First-principles data

formula, space group, theory, result, lab value
In5Ba2Ge3, P-4m2, DFT-r2SCAN, distance to the convex hull 67 meV atom⁻¹; cohesive energy Ec 3.17 eV atom⁻¹; electronic DOS g(EF) 0.32 per eV per atom; γ_band 7.6 mJ/(mol K²); mass density 6.36 g/cm^3, -
GaPdY, P-62m, DFT-r2SCAN, distance to the convex hull 29 meV atom⁻¹; cohesive energy Ec 4.60 eV atom⁻¹; electronic DOS g(EF) 0.71 per eV per atom; γ_band 5.01 mJ/(mol K²); mass density 7.49 g/cm^3, -
hexagonal RuZrAs, -, DFT-r2SCAN, distance to the convex hull 7 meV atom⁻¹; cohesive energy Ec 5.90 eV atom⁻¹; electronic DOS g(EF) 0.79 per eV per atom; γ_band 5.61 mJ/(mol K²); mass density 9.01 g/cm^3, -
CoCrTeO6, P-31c, r2SCAN+U, distance to the convex hull 72 meV atom⁻¹; electronic DOS g(EF) 0.27 per eV per atom; γ_band 5.67 mJ/(mol K²); mass density 5.77 g/cm^3; spin-orbit-corrected formation energy per atom -1.467 eV atom⁻¹, -
PtFeSr4O8, Cmmm, r2SCAN+U, distance to the convex hull 6 meV atom⁻¹; electronic DOS g(EF) 0.40 per eV per atom; γ_band 13.2 mJ/(mol K²); mass density 6.31 g/cm^3; spin-orbit-corrected formation energy per atom -2.368 eV atom⁻¹, -
FeCr4V5, P4/mmm, DFT-r2SCAN, distance to the convex hull 14 meV atom⁻¹; cohesive energy Ec 4.22 eV atom⁻¹; electronic DOS g(EF) 0.71 per eV per atom; γ_band 16.7 mJ/(mol K²); mass density 6.78 g/cm^3, -
Y2Ru2Si2C, C2/m, DFT-r2SCAN, distance to the convex hull 0.0 meV atom⁻¹; cohesive energy Ec 6.25 eV atom⁻¹; electronic DOS g(EF) 0.42 per eV per atom; γ_band 6.86 mJ/(mol K²); mass density 6.34 g/cm^3, -
IrRu2LaB2, Cmmm, DFT-r2SCAN, distance to the convex hull 41 meV atom⁻¹; cohesive energy Ec 6.57 eV atom⁻¹; electronic DOS g(EF) 0.52 per eV per atom; γ_band 7.32 mJ/(mol K²); mass density 11.28 g/cm^3; spin-orbit-corrected formation energy per atom -0.563 eV atom⁻¹, -
InNi6Cr, P4/mmm, DFT-r2SCAN, distance to the convex hull 48 meV atom⁻¹; cohesive energy Ec 4.23 eV atom⁻¹; electronic DOS g(EF) 0.99 per eV per atom; γ_band 18.64 mJ/(mol K²); mass density 9.17 g/cm^3, -
In5Rh6Cr, Cmmm, DFT-r2SCAN, distance to the convex hull 0.0 meV atom⁻¹; cohesive energy Ec 4.47 eV atom⁻¹; electronic DOS g(EF) 0.39 per eV per atom; γ_band 11.0 mJ/(mol K²); mass density 10.71 g/cm^3, -
AuPdTa6, Pm-3, DFT-r2SCAN, distance to the convex hull 54 meV atom⁻¹; cohesive energy Ec 7.02 eV atom⁻¹; electronic DOS g(EF) 1.47 per eV per atom; γ_band 27.76 mJ/(mol K²); mass density 16.52 g/cm^3; spin-orbit-corrected formation energy per atom -0.127 eV atom⁻¹, -
Ca2ScPt4Si3, P-4m2, DFT-r2SCAN, distance to the convex hull 71 meV atom⁻¹; cohesive energy Ec 5.57 eV atom⁻¹; electronic DOS g(EF) 0.43 per eV per atom; γ_band 10.2 mJ/(mol K²); mass density 8.96 g/cm^3; spin-orbit-corrected formation energy per atom -1.057 eV atom⁻¹, -
Hf6IrAl2, P-62m, DFT-r2SCAN, distance to the convex hull 12 meV atom⁻¹; cohesive energy Ec 6.32 eV atom⁻¹; electronic DOS g(EF) 0.88 per eV per atom; γ_band 18.54 mJ/(mol K²); mass density 12.12 g/cm^3; spin-orbit-corrected formation energy per atom -0.496 eV atom⁻¹, -
MgNi3As2, C2/m, DFT-r2SCAN, distance to the convex hull 90 meV atom⁻¹; cohesive energy Ec 3.87 eV atom⁻¹; electronic DOS g(EF) 0.57 per eV per atom; γ_band 8.10 mJ/(mol K²); mass density 7.07 g/cm^3, -
Al13Zn3, Amm2, DFT-r2SCAN, distance to the convex hull 27 meV atom⁻¹; cohesive energy Ec 3.17 eV atom⁻¹; electronic DOS g(EF) 0.32 per eV per atom; γ_band 12.2 mJ/(mol K²); mass density 3.61 g/cm^3, -
Ru5AuAl6, Immm, DFT-r2SCAN, distance to the convex hull 0.0 meV atom⁻¹; cohesive energy Ec 5.44 eV atom⁻¹; electronic DOS g(EF) 0.31 per eV per atom; γ_band 8.8 mJ/(mol K²); mass density 8.83 g/cm^3; spin-orbit-corrected formation energy per atom -0.740 eV atom⁻¹, -
Ni21Pt2B6, Fm-3m, DFT-r2SCAN, distance to the convex hull 27 meV atom⁻¹; cohesive energy Ec 5.23 eV atom⁻¹; electronic DOS g(EF) 0.88 per eV per atom; γ_band 60.3 mJ/(mol K²); mass density 9.89 g/cm^3; spin-orbit-corrected formation energy per atom -0.194 eV atom⁻¹, -
In3La10Sb3, P-62m, DFT-r2SCAN, distance to the convex hull 35 meV atom⁻¹; cohesive energy Ec 4.22 eV atom⁻¹; electronic DOS g(EF) 0.61 per eV per atom; γ_band 23.0 mJ/(mol K²); mass density 6.36 g/cm^3; spin-orbit-corrected formation energy per atom -0.840 eV atom⁻¹, -
Sn4Ag2Sr3, C2/m, DFT-r2SCAN, distance to the convex hull 19 meV atom⁻¹; cohesive energy Ec 3.25 eV atom⁻¹; electronic DOS g(EF) 0.39 per eV per atom; γ_band 8.19 mJ/(mol K²); mass density 6.03 g/cm^3; spin-orbit-corrected formation energy per atom -0.569 eV atom⁻¹, -
Sb2Se, P-3m1, r2SCAN+rVV10, distance to the convex hull 20 meV atom⁻¹; cohesive energy Ec 2.90 eV atom⁻¹; electronic DOS g(EF) 0.04 per eV per atom; γ_band 0.30 mJ/(mol K²); mass density 6.15 g/cm^3; spin-orbit-corrected formation energy per atom -0.136 eV atom⁻¹, -
Ba4Sr5Ca2, C2/m, DFT-r2SCAN, distance to the convex hull 58 meV atom⁻¹; cohesive energy Ec 1.89 eV atom⁻¹; electronic DOS g(EF) 0.72 per eV per atom; γ_band 18.8 mJ/(mol K²); mass density 2.79 g/cm^3, -
Ir3Ti5, P63/mcm, DFT-r2SCAN, distance to the convex hull 56 meV atom⁻¹; cohesive energy Ec 6.37 eV atom⁻¹; electronic DOS g(EF) 1.08 per eV per atom; γ_band 20.32 mJ/(mol K²); mass density 10.7 g/cm^3; spin-orbit-corrected formation energy per atom -0.774 eV atom⁻¹, -
Mg4YCa3, P4/mmm, DFT-r2SCAN, distance to the convex hull 16 meV atom⁻¹; cohesive energy Ec 2.24 eV atom⁻¹; electronic DOS g(EF) 0.73 per eV per atom; γ_band 13.84 mJ/(mol K²); mass density 2.10 g/cm^3, -
Sn2RhCe, Cmcm, DFT-r2SCAN, distance to the convex hull 0.0 meV atom⁻¹; cohesive energy Ec 4.78 eV atom⁻¹; electronic DOS g(EF) 0.50 per eV per atom; γ_band 4.72 mJ/(mol K²); mass density 8.36 g/cm^3, "Sommerfeld coefficient = 76.4 mJ/(mol K²) (from the heat capacity, on a single crystal)"
Co3LaB2, P6/mmm, DFT-r2SCAN, distance to the convex hull 92 meV atom⁻¹; cohesive energy Ec 5.35 eV atom⁻¹; electronic DOS g(EF) 0.33 per eV per atom; γ_band 4.68 mJ/(mol K²); mass density 8.19 g/cm^3, -
ZnRh3Y2Si4, P-4m2, DFT-r2SCAN, distance to the convex hull 73 meV atom⁻¹; cohesive energy Ec 5.42 eV atom⁻¹; electronic DOS g(EF) 0.47 per eV per atom; γ_band 11.2 mJ/(mol K²); mass density 6.64 g/cm^3, -
SrLa2GeN, P4/mmm, r2SCAN+rVV10, distance to the convex hull 83 meV atom⁻¹; cohesive energy Ec 4.85 eV atom⁻¹; electronic DOS g(EF) 0.43 per eV per atom; γ_band 5.05 mJ/(mol K²); mass density 5.90 g/cm^3, -
Sc2Ru5AlSi2, P4/mbm, DFT-r2SCAN, distance to the convex hull 0.0 meV atom⁻¹; cohesive energy Ec 6.00 eV atom⁻¹; electronic DOS g(EF) 0.60 per eV per atom; γ_band 14.2 mJ/(mol K²); mass density 7.63 g/cm^3, -
Pt2PdNi, P4/mmm, DFT-r2SCAN, distance to the convex hull 0.0 meV atom⁻¹; cohesive energy Ec 5.15 eV atom⁻¹; electronic DOS g(EF) 0.70 per eV per atom; γ_band 6.60 mJ/(mol K²); mass density 16.32 g/cm^3; spin-orbit-corrected formation energy per atom -0.111 eV atom⁻¹, -
Nb3MnTe6, P6322, r2SCAN+rVV10, distance to the convex hull 10 meV atom⁻¹; cohesive energy Ec 4.44 eV atom⁻¹; electronic DOS g(EF) 0.45 per eV per atom; γ_band 10.5 mJ/(mol K²); mass density 7.20 g/cm^3; spin-orbit-corrected formation energy per atom -0.551 eV atom⁻¹, -
ZnAuPdMg, F-43m, DFT-r2SCAN, distance to the convex hull 60 meV atom⁻¹; cohesive energy Ec 3.22 eV atom⁻¹; electronic DOS g(EF) 0.30 per eV per atom; γ_band 2.88 mJ/(mol K²); mass density 10.52 g/cm^3; spin-orbit-corrected formation energy per atom -0.548 eV atom⁻¹, -
Cu3Zr3Hf2, Immm, DFT-r2SCAN, distance to the convex hull 88 meV atom⁻¹; cohesive energy Ec 5.24 eV atom⁻¹; electronic DOS g(EF) 0.76 per eV per atom; γ_band 14.40 mJ/(mol K²); mass density 9.16 g/cm^3; spin-orbit-corrected formation energy per atom -0.062 eV atom⁻¹, -